Simulation summary

CuLa2MnO6 in P-1 was studied in r2SCAN+rVV10, where its total magnetic moment per atom equals 0.00 μB/atom. Within r2SCAN meta-GGA, In5N6Sc in Pmm2 is found to have a volume of 15.5 Å3/atom. CoIn2Zr6 in P-62m was studied in r2SCAN meta-GGA, where its modulus of rigidity (G) equals 52 GPa and its E-modulus equals 135 GPa. Within HSE06 hybrid DFT, C3In2N6 in R-3c is found to have a total magnetic moment per atom of 0.00 μB/atom. Within DFT (PBEsol), Ti2Co3CuGa2 in P4/nmm is found to have a K0 of 185 GPa. AlCa2Si3Zn4 in P-4m2 was studied in r2SCAN meta-GGA, where its Zn 3d electron count per atom (filled states) equals 9.9, its centroid of the occupied Zn 3d PDOS (EF = 0) equals -8.08 eV, its Al 3p electron count per atom (filled states) equals 2.8, its centroid of the occupied Al 3p PDOS (EF = 0) equals -3.74 eV, its Si 3p electron count per atom (filled states) equals 4.0 and its centroid of the occupied Si 3p PDOS (EF = 0) equals -3.29 eV. HfPo in P6_3/mmc was studied in HSE06 hybrid DFT, where its E_f equals -0.12 eV/atom. Within r2SCAN with spin–orbit coupling, F3HgK in Pm-3m (remark: The undoped crystal's own electrons and holes change the coefficient by 10 μV/K or more up to 10¹⁸ per cm³ at 900 K, and the second set's often at heavier doping and lower temperature too. Those values hang on the gap, and on giving electrons and holes the same relaxation time. r2SCAN usually makes a gap too narrow. HSE06 gives these bands a gap of 2.16 eV) is found to have an equilibrium electron-hole pair density of the undoped crystal at 600 K of 1e+16 per cm³ and an equilibrium electron-hole pair density of the undoped crystal at 900 K of 3.8e+17 per cm³. Within MS2, InLaPd2 in R-3m is found to have an E_f of -0.77 eV/atom. Within HSE06 hybrid DFT, Ag2Br8IrNa in P-1 is found to have a calculated minimum direct band gap of 0.79 eV. Within r2SCAN meta-GGA, a trirutile MgO6Sb2(101) slab is found to have a surface formation energy of 1.60 J/m^2. Within r2SCAN+U, NbNiO6Rh in P4_2nm is found to have a maximum local spin magnetic moment μ_spin within a sphere of 1.60 μB and an altermagnetic stabilisation energy, min E_other − min EAM of -43 meV per magnetic atom. Na2OsO4 in P-62m was studied in r2SCAN meta-GGA (remark: has imaginary modes; without LO-TO splitting), where its highest Γ-point phonon frequency equals 846 1/cm. BiGaHf2Pd2 in I-42d was studied in r2SCAN meta-GGA, where its wavenumber of the most intense infrared band equals 189 1/cm, its intensity of the strongest IR band equals 320 km/mol, its total integrated IR intensity equals 915 km/mol and its wavenumber of the highest-lying longitudinal polar phonon equals 206 1/cm. elpasolite AlH6K2Li was studied in r2SCAN meta-GGA, where its E_f equals -0.36 eV/atom. Within r2SCAN meta-GGA, the (011) surface of BaSr2FeO5 in Immm (ending in half a plane of Ba over O) is found to have a surface formation energy of 0.78 J/m^2. Within r2SCAN+rVV10, Ga4SeS3 in P63/mmc is found to have a K0 of 35 GPa. AlMoO6Sc2 in R3 was studied in r2SCAN+U, where its TCW equals -31 K. Within r2SCAN meta-GGA, the CoSi2/BeTe(001) contact is found to have an interfacial energy γ of 1.61 J/m^2. When AgScSn (Ima2) is measured, the volume is 20.96 Å³/atom (293 K, diffraction). AgScSn in Ima2 was studied in r2SCAN meta-GGA, where its volume equals 21.3 Å3/atom. Within r2SCAN+rVV10 with HSE06 band edges, Sn(100) on InTaO4(010) (wolframite structure) is found to have an Ec − EF at the interface of 1.66 eV. Within DFT (PBEsol), layered hexagonal MgMoN2 is found to have a modulus of rigidity (G) of 197 GPa and an E-modulus of 473 GPa. As measured, SeZn (F-43m) has a static permittivity of 9.1 (clamped). hexagonal SeZn was studied in r2SCAN meta-GGA, where its mean static relative permittivity εs equals 9.2, its average polar phonon energy equals 31 meV and its ⟨ħω_ph⟩ equals 19 meV. Within DFT (PBEsol), Y6AlN7 in I4/mmm (remark: doubtful: the gap is so narrow that the bands may be crossed or inverted) is found to have a calculated VBM–CBM gap of 0.04 eV. Ni6Zn6Zr in Immm was studied in r2SCAN meta-GGA, where its interband contribution to ε2 at 0.5 eV equals 116, its interband contribution to ε2 at 0.75 eV equals 58, its interband contribution to ε2 at 1 eV equals 51, its interband contribution to ε2 at 1.25 eV equals 39, its interband contribution to ε2 at 1.5 eV equals 34 and its interband contribution to ε2 at 2 eV equals 17. InSc2Se in P6_3/mmc was studied in HSE06 hybrid DFT, where its E_f equals -1.12 eV/atom. Within r2SCAN meta-GGA, Fe4Hf5V in P4/mmm is found to have a volume of 16.1 Å3/atom. The (110) surface of TaNbWRu in F-43m (4.5 Å film) was studied in PET-MAD-S 1.6 (machine-learned potential), where its surface formation energy equals 2.79 J/m^2. Within r2SCAN meta-GGA, GeNb6Ta in R-3m is found to have a volume of 17.6 Å3/atom. N-type carriers in CsS4Sb2 in P-1 was studied in HSE06 with spin–orbit coupling, where its maximum PF/τ at room temperature equals 5.9 ×10¹⁰ W/(m K² s), its maximum PF/τ at 600 K equals 14 ×10¹⁰ W/(m K² s) and its maximum PF/τ at 900 K equals 21 ×10¹⁰ W/(m K² s). Ba3I2P in C2/m was studied in r2SCAN+rVV10, where its orbital-resolved DOS at EF for Ba 5d (eV⁻¹ per Ba atom) equals 0.73, its orbital-resolved DOS at EF for P 3p (eV⁻¹ per P atom) equals 0.058 and its orbital-resolved DOS at EF for I 5p (eV⁻¹ per I atom) equals 0.031. Recoil-free γ-ray resonance absorption by tin-119 in Ge2Mn6ScSn4 in P6/mmm was studied in r2SCAN meta-GGA, where its ⟨δ⟩ relative to CaSnO3 or SnO2 equals 1.94 mm/s.